{"compound": "RbTl2Cr3O12", "space_group": "C2/m", "method": "r2SCAN+rVV10", "formation energy [eV per atom]": -1.65}
{"compound": "KO3Br", "space_group": "R3m", "system": "+2.4% biaxial strain in the (0001) plane", "method": "DFT (r2SCAN)", "electron band mass [m_0]": 0.68}
{"compound": "epsilon-TiH2", "system": "+3.38% [001]/[110] shear strain", "method": "DFT (r2SCAN)", "bulk resistivity at room temperature [μΩ cm]": 20.8, "experiment": "unstrained TiH2 (Fm-3m): resistivity 71 μΩ cm (polycrystal, 298 K, AC impedance at 10 Hz)"}
{"compound": "trigonal strontium manganese oxide (Sr4MnO5)", "space_group": "P3m1, no. 156", "method": "r2SCAN+U", "density ρ [g/cc]": 4.86}
{"compound": "rhombohedral ScNa2IO6", "space_group": "R-3, no. 148", "method": "DFT (r2SCAN)", "magnetization M [μ_B/atom]": 0.00}
{"compound": "Al10Ga26N36:As", "method": "VASP (PBE)", "defect level above the VBM [eV]": 0.2725, "classical barrier for hole capture [eV]": 0.00169, "log10(h⁺ capture coeff.) [cm³/s]": -6.39, "emission energy [eV]": 3.38}
{"compound": "cubic SrLa3 intermetallic", "space_group": "Pm-3m, no. 221", "method": "DFT (LDA)", "formation energy [eV per atom]": 0.13}
{"compound": "LiNO3", "space_group": "R-3c", "system": "+1.6% biaxial strain in the (0001) plane", "method": "DFT (LDA)", "calculated Eg^dir [eV]": 3.349}
{"compound": "cubic perovskite CsCaCl3", "space_group": "Pm-3m", "method": "DFT (r2SCAN)", "TDDFT absorption depth at 30.4 nm [nm]": 58.5, "TDDFT absorption depth at 58.4 nm [nm]": 11.7, "R(30.4 nm) from TDDFT [%]": 0.63, "R(58.4 nm) from TDDFT [%]": 9.2, "optical penetration depth at 30.4 nm divided by that at 58.4 nm": 5.0}
{"compound": "ZrMn2Si2", "space_group": "I4/mmm", "system": "transition: Curie", "method": "PBE linear response", "θCW (linear response) [K]": 629, "magnon band width W_mag (linear-response method) [meV]": 245}
{"compound": "cubic rubidium technetium bromide (Rb2TcBr6)", "space_group": "Fm-3m, no. 225", "method": "DFT (r2SCAN)", "density ρ [g/cc]": 4.20, "ΔE vs. competing phases [meV per atom]": -109, "cohesive energy (E_coh) [eV per atom]": 3.07}
{"compound": "monoclinic TeS2", "space_group": "C2, no. 5", "method": "DFT (r2SCAN)", "electron DOS mass [m_0]": 1.68, "lightest principal electron mass [m_0]": 0.51, "largest principal value of the conduction-band effective mass tensor [m_0]": 2.81, "energy separation to the next conduction band at the CBM [eV]": 0.38, "hole DOS mass [m_0]": 2.18, "hole effective mass in the lightest direction [m_0]": 0.49}
{"compound": "rhombohedral sodium tantalum vanadium oxide (Na2TaVO6)", "space_group": "R3, no. 146", "method": "DD-r2SCANH with spin-orbit coupling", "calculated band gap Eg [eV]": 3.83}
{"compound": "cubic Li2CaSn intermetallic", "space_group": "Fm-3m, no. 225", "method": "r2SCAN+rVV10", "hyperbolic bandwidth [eV]": 0.00, "CIE 1976 a,b chroma": 3, "CIELAB lightness": 72, "a* (+ red, − green)": -1, "yellowness (b*)": -2, "planar-surface αs [%]": 59}
{"compound": "orthorhombic GeC4F4", "space_group": "P21212, no. 18", "method": "r2SCAN+rVV10", "calculated band gap Eg [eV]": 0.00}
{"compound": "rhombohedral hafnium niobium carbide (HfNbC2)", "space_group": "R-3m, no. 166", "method": "DFT (PBE)", "mean density of states in a window of roughly ±0.2 eV centred on EF [states/eV per atom]": 0.336, "average Fermi velocity [10⁵ m/s]": 6.105}
{"compound": "tetragonal sodium magnesium arsenide (NaMgAs)", "space_group": "P4/nmm, no. 129", "system": "+1% (001) biaxial strain", "method": "DFT (LDA)", "electron band mass [m_0]": 0.11}
{"compound": "trigonal lead tantalum oxide (PbTa2O6)", "space_group": "P-31m, no. 162", "method": "DFT (LDA)", "softest optical mode frequency at q = 0 (negative if unstable) [cm^-1]": 21.12}
{"compound": "AlB2-type HfB2", "method": "DFT (PBE)", "volume [Å^3/atom]": 10.0, "experiment": "volume 9.90 Å³/atom (diffraction)"}
{"compound": "hexagonal LaBr3", "method": "r2SCAN+rVV10", "density ρ [g/cc]": 5.08, "ΔE vs. competing phases [meV per atom]": -267, "cohesive energy (E_coh) [eV per atom]": 4.47, "experiment": "density 5.1 g/cm³ (hexagonal, 298 K), cohesive energy 4.32 eV per atom (heats of formation)"}
{"compound": "alpha-Zr", "space_group": "P63/mmc", "system": "at 6 GPa", "method": "EAM (force field)", "softest optical mode frequency at q = 0 (negative if unstable) [cm^-1]": 75.04}
{"compound": "hexagonal Zr5Ga4 intermetallic", "space_group": "P63/mcm, no. 193", "system": "(21-31)-oriented surface", "method": "DFT (r2SCAN)", "specific surface energy [J m⁻²]": 1.80}
{"compound": "roquesite (InCuS2)", "method": "DFT (PBE)", "density ρ [g/cc]": 4.61, "cohesive energy (E_coh) [eV per atom]": 3.48, "DOS at the Fermi level [per eV per atom]": 0.004, "experiment": "density 4.8 g/cm³ (roquesite)"}
{"compound": "tetragonal indium yttrium aluminum nitride (InYAl2N4)", "space_group": "I-4, no. 82", "method": "DFT (PBEsol)", "C33 [GPa]": 165.5, "C44 [GPa]": 98.03, "Poisson's ratio from the Hill-averaged bulk and shear moduli": 0.336, "aggregate compressional wave velocity VP [km/s]": 6.874, "polycrystalline transverse sound velocity [km/s]": 3.419, "θD from the mean sound velocity [K]": 483.6}
{"compound": "Ti2InC", "space_group": "P63/mmc", "system": "at 7.5 GPa", "method": "PBE+SOC", "mean density of states in a window of roughly ±0.2 eV centred on EF [states/eV per atom]": 0.301}
{"compound": "orthorhombic WTa3BC3", "space_group": "Cmcm, no. 63", "method": "r2SCAN+rVV10", "volume [Å^3/atom]": 10.9}
{"compound": "Ru2FeSi", "space_group": "Fm-3m", "system": "double counting: fixed, kelvin: 600", "method": "PBEsol+DMFT at 600 K with a fixed double counting", "percentage of magnetic-ion-derived states at the poorer edge of the DMFT gap Eg, reported as 0 if Eg is zero or set by a wide band [%]": 0.0}
{"compound": "rhombohedral Li5GeSi", "space_group": "R3m, no. 160", "method": "DFT (r2SCAN)", "volume [Å^3/atom]": 14.5}
{"compound": "Si: the Si(001) surface with 1 As, 2 B and 2 H added, structure 318d39", "method": "Our DFT code (PBEsol)", "E − E_initial [eV]": -0.67}
{"compound": "tetragonal strontium cerium tantalum nitride (Sr2CeTa2N6)", "space_group": "I4/mmm, no. 139", "method": "DFT (r2SCAN)", "optical dielectric constant": 8.72, "lowest optical phonon frequency [cm^-1]": 78, "top of the phonon spectrum at Γ with the LO–TO correction applied [cm^-1]": 875, "vibrational frequency of strontium moving in phase with its own copies [cm^-1]": 129}
{"compound": "LiMnTiBr6", "space_group": "P-1", "method": "PBEsol+DMFT at 600 K, paramagnetic", "largest equal-time local moment ⟨m_z²⟩^(1/2) from dynamical mean-field theory (DMFT) [Bohr magnetons]": 4.86, "largest long-time local moment (z component, paramagnetic DMFT) [Bohr magnetons]": 4.8, "calculated energy gap of the paramagnetic state from dynamical mean-field theory [eV]": 0.7}
{"compound": "fluorite-type Ga2Pt", "system": "using the AuGa2 cell parameters", "method": "DFT (PBEsol)", "C44 [GPa]": 28.81, "Poisson's ratio from the Hill-averaged bulk and shear moduli": 0.364, "aggregate compressional wave velocity VP [km/s]": 3.350, "polycrystalline transverse sound velocity [km/s]": 1.548, "θD from the mean sound velocity [K]": 195.4}